Computed values

| crystal | symmetry | theory | energy above hull (E_hull) [meV per atom] | cohesive energy Ec [eV/atom] | D(EF) [per eV per atom] | unrenormalised electronic heat capacity coefficient [mJ/(mol K²)] | volumetric mass density [g/cm3] | ΔEf with SOC [eV/atom] | lab value |
|---|---|---|---|---|---|---|---|---|---|
| PtTe | R-3m | r²SCAN+rVV10 | 41 | 4.64 | 0.48 | 2.28 | 11.04 | -0.301 | Sommerfeld coefficient 3 mJ/(mol K²) (from 0.63 to 2.3 K, from the heat capacity, on a single crystal) |